Computed values

compound & space group & system & method & result & observed \\
\hline
K2AgIrCl6 & P-3m1, No. 164 & - & DFT (LDA) & lowest zone-center optical phonon frequency (negative if imaginary) -27.32 1/cm & - \\
ThIrAl & P-62m, No. 189 & neutral Al-site vacancy, Al-rich limit & DFT-r2SCAN & E_f (unrelaxed) 2.75 eV; change in net magnetisation 0.0 μ_B & - \\
ZrTaPt4 & C2/m, No. 12 & - & DFT-r2SCAN & Vzz(Zr) -1.43 ×10²¹ V/m²; EFG asymmetry (Zr) 0.30; modulus of the zirconium nuclear quadrupole coupling e²Qq/h 6.08 MHz; highest Zr NQR frequency 1.79 MHz; Vzz(Ta) 2.13 ×10²¹ V/m² & - \\
Zr3TiN4(01-11) slab & P-3m1, No. 164 & - & DFT-r2SCAN & specific surface energy 2.13 J/m^2 & - \\
IGZO & R3m, No. 160 & +3% equibiaxial strain in (11-20), other strain components zero & DSH & computed band-gap energy 3.60 eV & unstrained InGaZnO4 (R-3m): band gap 3.27 eV (powder, optical gap) \\
C23H29O4P & P1 & - & r2SCAN+rVV10 & mean Bader charge on carbon atoms 0.02 e; mean Bader charge on hydrogen atoms 0.05 e; mean Bader charge on phosphorus atoms 3.45 e; mean Bader charge on oxygen atoms -1.32 e & - \\
Mo2CoPt8 & C2/m, No. 12 & - & DFT-r2SCAN & local magnetic moment on Mo -0.07 μ_B; local magnetic moment on Co 2.20 μ_B & - \\
Nb2Ru & P-3m1 & on the lattice of Hf2Ru & DFT-PBEsol & lowest zone-center optical phonon frequency (negative if imaginary) 122.8 1/cm & - \\
Ba2LaCu2TaO8(1 0 3) slab & P4/mmm, No. 123 & a half-occupied layer of O termination above O & DFT-r2SCAN & filled surface-state level above Ev 0.38 eV; average surface stress (fxx + fyy)/2 (positive in tension) 0.9 N/m & - \\
TiGe & P213 & - & MS1 & E_form -0.51 eV per atom & - \\
L21 TbCu2In(2 1 1) slab & - & - & DFT-PBEsol & specific surface energy 1.44 J/m^2 & - \\
Rb4U3SnS12 & Im-3m, No. 229 & - & r2SCAN+rVV10 & Sn 5s-band center vs. VBM (occupied states) -5.86 eV; Sn 5p electron count per atom (filled states) 1.8; S 3p electron count per atom (filled states) 4.4; S 3p-band center vs. VBM (occupied states) -2.31 eV & - \\